We ran r²SCAN on KCsSb3 [Fmmm] and found that its unit-cell edge length a is 9.232 Å, its unit-cell parameter b is 10.94 Å, its cell length c is 17.73 Å, its density is 3.987 g cm⁻³ and its average distance from each atom to its closest neighbor is 3.217 Å. When Pd9HfSc2 [P4/mmm] is calculated with r²SCAN, the unit-cell edge length a is 3.974 Å and the cell length c is 11.97 Å. We ran GGA-PBEsol on Pd8Cr [I4/mmm] (spin-paired calculation) and found that its unit-cell edge length a is 8.173 Å, its cell length c is 3.819 Å, its density is 11.76 g cm⁻³ and its average distance from each atom to its closest neighbor is 2.661 Å. When antifluorite K2Se [Fm-3m] is calculated with GGA-PBE, the unit-cell edge length a is 7.746 Å. When it is measured, a = 7.676 Å (antifluorite). When Al6PtIr29 [Cmmm] is calculated with r²SCAN, the unit-cell edge length a is 11.53 Å, the unit-cell parameter b is 11.61 Å and the cell length c is 7.615 Å. When K2CdSiTe4 [I-42m] (+3% biaxial strain in the (110) plane) is calculated with HSE, the unit-cell edge length a is 8.725 Å, the cell length c is 7.459 Å, the density is 4.269 g cm⁻³, the average distance from each atom to its closest neighbor is 2.858 Å, the shortest center-to-vertex distance in the Cd coordination polyhedron is 2.902 Å and the longest center-to-vertex distance in the Cd coordination polyhedron is 2.912 Å. When Hf2PbSrO6 [Imm2] is calculated with GGA-PBEsol, the unit-cell edge length a is 5.784 Å, the unit-cell parameter b is 8.111 Å, the cell length c is 5.816 Å, the density is 9.103 g cm⁻³, the average distance from each atom to its closest neighbor is 2.167 Å and the average bond length from O to its 2 closest atoms is 2.079 Å. We ran HSE on L21 InZrPd2 and found that its unit-cell edge length a is 6.582 Å. In the lab, InZrPd2 (Fm-3m) shows a = 6.536 Å (L2_1 Heusler, polycrystal, powder XRD). We ran rVV10 on InGdBa2Se5 [Cmc21] and found that its unit-cell edge length a is 4.343 Å, its unit-cell parameter b is 19.065 Å and its cell length c is 13.437 Å. Experiment gives it a = 4.269, b = 18.79, c = 13.269 Å (153 K, diffraction, on the paper's own axes). When cesium uranate (Cs2UO4) [I4/mmm] is calculated with r²SCAN, the unit-cell edge length a is 4.403 Å, the cell length c is 14.98 Å, the density is 6.495 g cm⁻³, the average distance from each atom to its closest neighbor is 2.350 Å, the shortest center-to-vertex distance in the Cs coordination polyhedron is 3.140 Å and the longest center-to-vertex distance in the Cs coordination polyhedron is 3.235 Å. Measurements on it find a = 4.38, c = 14.79 Å (K2MgF4 type) and a density of 6.59 g/cm³ (ceramic, 298 K, theoretical density from X-ray lattice parameters, spark plasma sintered sample, powder XRD). We ran r2SCAN+D3(BJ) on SnHfS4 [P-3m1] (under biaxial strain of +1.5% in the (0001) plane) and found that its unit-cell edge length a is 3.693 Å, its cell length c is 11.71 Å, its density is 5.109 g cm⁻³, its average distance from each atom to its closest neighbor is 2.565 Å, its shortest center-to-vertex distance in the Sn coordination polyhedron is 2.578 Å and its longest center-to-vertex distance in the Sn coordination polyhedron is 2.578 Å. We ran r²SCAN on TaNb3As4Se4 [C2] (at 10 GPa) and found that its unit-cell edge length a is 6.106 Å, its unit-cell parameter b is 12.09 Å, its cell length c is 6.105 Å, its density is 8.423 g cm⁻³, its average distance from each atom to its closest neighbor is 2.571 Å and its shortest center-to-vertex distance in the Nb coordination polyhedron is 2.628 Å.